Compound	Symmetry	Case	Theory	Result	experiment
ordered Na0.75Li0.25ReO4	P2/m	-	HSE06	theoretical band gap with spin-orbit coupling 5.94 eV; density 4.51 g/cm³; energy above competing phases 10 meV/atom	-
BiCuSCl2	Cmcm	gap: HSE06, wavelength: 1550, thickness: 500	HSE06, changed by as much as spin-orbit coupling changes PBE's	theoretical band gap with spin-orbit coupling 1.43 eV	band gap = 1.25 eV (orthorhombic Cmcm, powder, UV-vis-NIR diffuse reflectance)
antiperovskite Sr3SbN	Pm-3m	temperature: 300, carriers: holes, doping: 19	r2SCAN's bands with HSE06's correction to the gap (with spin-orbit coupling)	theoretical band gap with spin-orbit coupling 0.92 eV	band gap = 1.15 eV (powder, diffuse reflectance)
LiCu2I3	Imm2	gap: HSE06, wavelength: 589, thickness: 500	HSE06, changed by as much as spin-orbit coupling changes PBE's	theoretical band gap with spin-orbit coupling 3.19 eV	-